Simulation summary

Pt6Cu5Si in Immm | r2SCAN meta-GGA | CIE L*: 81 | colour parameter a*: 1 | b* value: 1 | C* value in CIELAB color space: 2
ZrPd2Zn in P63/mmc | GGA-PBEsol | V/N: 17 Å^3/atom
IrTa(PO4)3 in P1 | r2SCAN meta-GGA | bulk modulus B: 64 GPa
Mg7Al22O40 in Cm | r2SCAN meta-GGA | ν of the strongest IR band: 472 cm-1 | integrated IR intensity (strongest peak): 3924 km/mol | combined IR intensity of all vibrational modes: 50148 km/mol | largest ωLO among the polar modes: 924 cm-1
HfVO4 in P2/c | GW (G0W0 from r2SCAN) | computed direct gap Eg^dir: 1.97 eV | computed fundamental gap including spin–orbit effects: 1.84 eV | Z factor at the valence band edge: 0.71 | Z factor at the conduction band edge: 0.70
Ba6Mn5O16 in Cmce | r2SCAN meta-GGA | mean-field ordering temperature: 352 K
CrFe3Rh6 in P21/m | r2SCAN meta-GGA | computed VBM–CBM gap: 0.0 eV
Li3AsO4 (lithium orthoarsenate) in Pmn21, electron transport | HSE06 + SOC | Seebeck coefficient at room temperature and a carrier concentration of 1e+18 cm⁻³: -422 uV/K | Seebeck coefficient at room temperature and a carrier concentration of 1e+19 cm⁻³: -230 uV/K | Seebeck coefficient at room temperature and a carrier concentration of 1e+20 cm⁻³: -78 uV/K
ZnTe in F-43m, +6.75% shear strain between [001] and [110] | DFT-LDA | lowest Γ-point phonon frequency excluding acoustic modes (imaginary reported as negative): 183.6 cm-1
amorphous Zn69In24W7 oxide | r2SCAN+rVV10 (remark: a learned potential made the glass; this method failed its lab check; its conductivities tend to be low) | AF thermal conductivity at room temperature: 0.726 W m-1 K-1 | thermal diffusivity κ/(ρc) at room temperature: 0.278 mm²/s
MgFeSnF6 in C2 | r2SCAN+U | energy separation between the spin-up and spin-down valence band maxima: 0.90 eV | E_CBM(opposite spin) − E_CBM: 0.10 eV
Y2Mg2In in R-3m | r2SCAN meta-GGA | CIE L*: 76 | colour parameter a*: 2 | b* value: 7 | C* value in CIELAB color space: 7
CsNaPdO2 in C2/m | mBEEF (remark: doubtful) | direction-averaged hole mass mh (harmonic mean): 2.936 m_0
C15H18ClNO2 in P21 | r2SCAN+rVV10 | C 2p electron count per atom (filled states): 2.8 | normalized first moment of the occupied C 2p projected density of states about the VBM: -4.90 eV | H 1s electron count per atom (filled states): 0.7 | normalized first moment of the occupied H 1s projected density of states about the VBM: -5.48 eV | O 2p electron count per atom (filled states): 4.7 | normalized first moment of the occupied O 2p projected density of states about the VBM: -2.32 eV
In2O3 (diindium trioxide) in Pna21 | r2SCAN+rVV10 | shear modulus of elasticity: 33 GPa | tensile modulus: 92 GPa [experiment: In2O3 (phase not stated): Young's modulus 160.03 GPa (film, 298 K, crystallised by plasma bombardment at -800 V bias, on glass, 30 nm indentation depth, nanoindentation)]
LaCeO2Te in I4mm | r2SCAN meta-GGA | magnetization: 0.11 T
AgCl(100)/WSe2(0001) | r2SCAN+rVV10 with HSE06 band edges | valence band lineup (film measured from the substrate): -0.630 eV | conduction band lineup (film measured from the substrate): 0.314 eV
C7H15B10CoS2 in P-1 | r2SCAN+rVV10 | energy separation to the next valence band of the same spin: 0.26 eV | depth of the opposite-spin valence-band top below the VBM: 0.02 eV
Ta3HfO8 in Pmmm | SevenNet-0 (machine-learned potential) | V/N: 12 Å^3/atom
LaEuPt2 in Amm2 | r2SCAN meta-GGA | orbital-resolved DOS at EF for La 5d (eV⁻¹ per La atom): 0.73 | orbital-resolved DOS at EF for La 4f (eV⁻¹ per La atom): 0.068 | orbital-resolved DOS at EF for Eu 5d (eV⁻¹ per Eu atom): 0.52 | orbital-resolved DOS at EF for Eu 4f (eV⁻¹ per Eu atom): 0.79 | orbital-resolved DOS at EF for Pt 5d (eV⁻¹ per Pt atom): 0.12
CoGaV3Se8 in R3m | r2SCAN and PBEsol+U | C11: 127 GPa | C12: 36.1 GPa | C13: 26.0 GPa | C33: 119 GPa | C44: 29.7 GPa | C14: 8.3 GPa
CdI3 in C2, ε_biax = +0.8% in the (100) plane | r2SCAN meta-GGA | longest I–X distance (X = first-shell neighbor): 2.938 Å | strain component in the direction normal to (100): -0.101 %
PtPd2Se6 in C2/m | r2SCAN+rVV10 | V/N: 20 Å^3/atom
SrCu2O4 in I41/a, copper antisite on the strontium site (Cu_Sr), μi fixed by the host's decomposition phases | r2SCAN with HSE06 band edges (remark: further charges may be stable) | formation energy in the +2 charge state with the Fermi level at the valence band maximum: 1.98 eV | formation energy in the 0 charge state with the Fermi level at the valence band maximum: 2.35 eV | formation energy in the -1 charge state with the Fermi level at the valence band maximum: 4.18 eV
SrZnO2 (strontium zincate) in R-3m, ε_biax = -1.2% in the (0001) plane | HLE17 | computed lowest direct bandgap: 3.615 eV [experiment: SrZnO2 (Pnma): band gap 3.95 eV (nanostructure, optical absorption edge)]
Os4Al in I4/m | GGA-PBEsol | V/N: 14 Å^3/atom
La2Zn5In3 in P-4m2 | SOGGA | formation energy: -0.3 eV atom⁻¹
SnB4O7 (tin(II) tetraborate) in Pmn21, fluorine incorporated on the oxygen sublattice (F_O), 2a (0, 0.77, 0.34) | r2SCAN with HSE06 band edges | number of unpaired electrons in the +1 charge state: 0.00 | number of unpaired electrons in the 0 charge state: 1 | number of unpaired electrons in the -1 charge state: 0.00
BaSrPd in C2/m | r2SCAN+rVV10 | mean Bader basin volume V_Bader of Ba: 41.2 Å^3 | mean Bader basin volume V_Bader of Sr: 39.8 Å^3 | mean Bader basin volume V_Bader of Pd: 44.6 Å^3
Mg2InVO6 in R3 | r2SCAN meta-GGA | closest V–O contact distance: 1.78 Å | closest Mg–O contact distance: 1.98 Å | closest In–O contact distance: 2.05 Å
AlGaSSe2 in R3m | rVV10 | lowest Γ-point phonon frequency excluding acoustic modes (imaginary reported as negative): 41.33 cm-1
InAl3N3As in R3m, ε_biax = +1.5% in the (0001) plane | GGA-PBEsol (remark: doubtful) | energy difference ΔE with respect to the unstrained lattice: 3.486 meV per atom